Calculated properties

NdPtAl (space group Pnma); r2SCAN; N(E_F) with SOC 0.59 per eV per atom
Bi3Sb4Sn (space group Amm2); r²SCAN+rVV10; Sn 5s partial density of states at the Fermi level per eV per Sn atom 0.22; Sn 5p partial density of states at the Fermi level per eV per Sn atom 0.32; Bi 6s partial density of states at the Fermi level per eV per Bi atom 0.037; Bi 6p partial density of states at the Fermi level per eV per Bi atom 0.28; Sb 5s partial density of states at the Fermi level per eV per Sb atom 0.040; Sb 5p partial density of states at the Fermi level per eV per Sb atom 0.40
chalcopyrite AgGaSe2 (space group I-42d), H at an interstitial site, at the chemical potential limit most favorable to the defect; r²SCAN+rVV10 with HSE06 band edges; energy of defect formation with the Fermi level at the gap centre 1.54 eV
ordered Ba0.5Sr0.5Hf0.5Zr0.5O3 (space group P21); r2SCAN; hole effective mass at 3° from the c axis 2.9 m0; effective hole mass parallel to b 3.0 m0; m_h* (3° from a*) 3.0 m0
Hg3BeS4 (space group I-42m), (001) surface; r2SCAN; surface ionization potential 5.78 eV
Ag2Fe(BO3)2 (space group P-1); r²SCAN+U; Bader volume averaged over Ag sites 15.8 Å³; Bader volume averaged over Fe sites 7.5 Å³; Bader volume averaged over B sites 1.6 Å³; Bader volume averaged over O sites 12.7 Å³
chalcopyrite CuGaS2 (space group I-42d); HSE06; mean atomic volume 18.9 Å³/atom; vs lab value: volume 18.75 Å³/atom (diffraction)
KSSeY (space group R3m); PBEsol; lowest q = 0 optical phonon frequency ν_opt (minus sign if imaginary) 103.8 1/cm; lattice thermal conductivity (κ_xx + κ_yy + κ_zz)/3 at 300 K 4.048 W m-1 K-1; basal-plane (⊥ c) lattice thermal conductivity at T = 300 K 5.042 W m-1 K-1; c-axis κ_lat at 300 K 2.059 W m-1 K-1; κ_l,avg (300 K, no isotope scattering) 4.115 W m-1 K-1
CrPd3Au12 (space group P4/mmm); r2SCAN; N(E_F) with SOC 0.37 per eV per atom
RbVBrCl4 (space group C2/m); r²SCAN+U+rVV10; Weiss temperature 2.4 K
GeP3 (space group R-3m), holes; HSE06 + spin-orbit coupling; S at carrier concentration 1e+18 cm⁻³ and T = 600 K 5 μV/K; S at carrier concentration 1e+19 cm⁻³ and T = 600 K 5 μV/K; S at carrier concentration 1e+20 cm⁻³ and T = 600 K 5 μV/K; S at carrier concentration 1e+21 cm⁻³ and T = 600 K 4 μV/K
Er6Co2Ga (space group Immm); r2SCAN; worst-axis ρ_0λ 44.7 ×10⁻¹⁶ Ω m²; current spin polarisation P -2 %
Y17Bi6AlO36 (space group P1); r²SCAN with spin-orbit coupling; CBM spin splitting (r2SCAN) 22 meV; linear spin-splitting coefficient at the conduction band minimum (r2SCAN) 0.13 eV Å; proportion of Rashba-type spin texture at the CB edge calculated with r²SCAN 5 %; uniaxial spin fraction at the CB edge (r2SCAN) 71 %; overall weight of one spin axis in the CB-edge spin texture with the r2SCAN meta-GGA 69 %; r2SCAN VBM valley splitting 0.000 meV
Zr2RhPd (space group Pmc21); r2SCAN; real dielectric function ε_1(633 nm) 1.6; ε″(633 nm) 20
BMg2O5Sc (space group Pbam), conduction electrons; r²SCAN + spin-orbit coupling; S at carrier concentration 1e+18 cm⁻³ and T = 900 K -795 μV/K; S at carrier concentration 1e+19 cm⁻³ and T = 900 K -596 μV/K; S at carrier concentration 1e+20 cm⁻³ and T = 900 K -399 μV/K; S at carrier concentration 1e+21 cm⁻³ and T = 900 K -209 μV/K
BiSbSc2 (space group P63/mmc); r²SCAN+rVV10; N(E_F) with SOC 0.21 per eV per atom
S4Tl3V (space group I-43m), positive charge carriers (holes); r²SCAN + spin-orbit coupling; S at carrier concentration 1e+18 cm⁻³ and T = 900 K 847 μV/K; S at carrier concentration 1e+19 cm⁻³ and T = 900 K 649 μV/K; S at carrier concentration 1e+20 cm⁻³ and T = 900 K 451 μV/K; S at carrier concentration 1e+21 cm⁻³ and T = 900 K 254 μV/K
Li2S3Sn (space group C2/c); r²SCAN's bands fitted to HSE06's (with spin-orbit coupling); band gap used in the calculation (HSE06 with spin-orbit coupling) 2.32 eV
Ni5P2Sc (space group Immm); r2SCAN; C44 53.9 GPa; C55 97.3 GPa; C66 81.2 GPa
RhY3Zn (space group Fmmm); r2SCAN; average partial charge on yttrium by Bader partitioning 1.35 e; average partial charge on rhodium by Bader partitioning -2.37 e; average partial charge on zinc by Bader partitioning -1.67 e
Li2MgSi (space group P-43m), antisite Mg on the Li sublattice, defect at 3d (0.5, 0, 0), synthesis conditions under which it forms most readily; r²SCAN with HSE06 band edges; formation energy (charge +1, Fermi level at VBM) 0.01 eV; formation energy (charge 0, Fermi level at VBM) 0.49 eV
β-MgMoO4, Fe incorporated on the Mg sublattice, on the 4i (0.2, 0, 0.36) site; DD-RSH-CAM; ε(0/+1) − E_v 4.48 eV; E_c − ε(0/+1) 2.71 eV; ε(−1/0) − E_v 6.54 eV; E_c − ε(−1/0) 0.65 eV
cubic HfO2 (space group Fm-3m), Hf 4f7/2; HSE06; E_B measured from E_VBM 14.33 eV
RbLiIrCl6 (space group P-31c); PBEsol; calculated bandgap energy 0.00 eV